First-principles data

Mn2RhIr in Fm-3m | r²SCAN | ρ: 12.05 g/cm3 | atomization energy per atom: 5.17 eV per atom
Eu(OH)2·H2O in #26 | r²SCAN | E_form: -1.6 eV per atom
Cd2Mn3O8 in #186, F-on-O substitution (FO) (next to 3 Mn), 1 in 16 | PBE | total magnetization of the cell: 19 μ_B | maximum spin magnetic moment on a single atom: 3.045 μ_B
Nb6Ni7 in #166 | PBE | volume per atom: 14 A^3/atom
galena (lead monosulfide) in #225, +2% biaxial strain in the (001) plane | PBE | energy difference ΔE with respect to the unstrained lattice: 8.366 meV/atom | ⟨σ∥⟩ (tension positive): 2.403 GPa
Cs2CoVF6 in #51 | r²SCAN+U | volume per atom: 18 A^3/atom
D022 tantalum trialuminide | PBEsol | phonon-limited resistivity along the most conductive direction at 300 K: 23.39 μΩ-cm | ratio of the resistivity along the least conductive direction to that along the most conductive: 1.01 | phonon-limited electrical resistivity at 77 K from the Ziman formula: 2.09 μΩ-cm | relative temperature coefficient of the electron-phonon resistivity, d(ln ρ)/dT, at 300 K: 0.412 % per K | electron momentum relaxation time at 300 K (Drude model): 52.0 fs | plasma frequency (PBEsol): 2.00 eV
BiHf2NbO8 in #1 | r²SCAN | magnetic moment per atom: 0.0 Bohr magnetons per atom
TaWVRu in F-43m | PBEsol (remark: without LO-TO splitting) | maximum zone-center phonon frequency (no LO-TO splitting): 276 1/cm
ordered Ge0.5Si0.5C in #115 | PBEsol | lattice constant a: 3.155 Å | length of lattice vector c: 4.452 Å | ρ: 4.673 g/cm3 | mean distance to the closest neighbouring atom: 1.914 Å | distance from germanium to the closest atom in its first coordination shell: 1.966 Å | longest Ge–X distance (X = first-shell neighbor): 1.966 Å
PaRh2Ga in #194 | r²SCAN | magnetic moment per atom: 0.0 Bohr magnetons per atom
strontium thorate (SrThO3) in #161 | r²SCAN | magnetic moment per atom: 0.0 Bohr magnetons per atom
Cs3Fe4O7(OH)·H2O in #1 | PBE | ρ: 4.26 g/cm3 | decomposition energy (negative if stable): -18 meV/atom | atomization energy per atom: 4.37 eV per atom
Co2Se2BrCl in #25 | PBEsol+DMFT at 600 K | DMFT magnetic-ion character of the band-edge states (lesser of the two edge values, 0 if there is no gap or a broad band defines it): 0.0 %
B20 PtAl in #198, at 6 GPa | r²SCAN | volume per atom: 14 A^3/atom
Co3RuBe4 in #42 | r²SCAN (remark: the magnetic order is undecided) | magnetic moment per atom: 0.5 Bohr magnetons per atom
Cs2RhH5 in #123 | HSE06 | calculated smallest direct gap: 1.96 eV
BaSeS in Cc | r²SCAN+rVV10 | magnetic moment per atom: 0.0 Bohr magnetons per atom
SiTi3N2 in #38 | PBEsol | volume per atom: 13 A^3/atom
gallium monophosphide (GaP) | r²SCAN | volume per atom: 20 A^3/atom [measured: volume 20.24 Å³/atom (diffraction)]
Cs2NaSbI6 in #14 | r²SCAN+rVV10 | ρ: 4.44 g/cm3 | decomposition energy (negative if stable): 25 meV/atom | atomization energy per atom: 2.59 eV per atom
CaMg2Sb2 in #164 | r²SCAN+rVV10 | ρ: 3.93 g/cm3 | decomposition energy (negative if stable): -102 meV/atom | atomization energy per atom: 3.16 eV per atom [measured: density 3.95 g/cm³ (Al2CaSi2 type, direct density measurement)]
TbAu2Ga7 in I4/mmm | r²SCAN | ρ: 9.09 g/cm3 | decomposition energy (negative if stable): 47 meV/atom | N(EF): 0.26 per eV per atom
layered lithium cobalt dioxide in #166, +1.2% biaxial strain in the (0001) plane | PBEsol | volume per atom: 8 A^3/atom [measured: unstrained LiCoO2 (R-3m): volume 8.04 Å³/atom (298 K, diffraction)]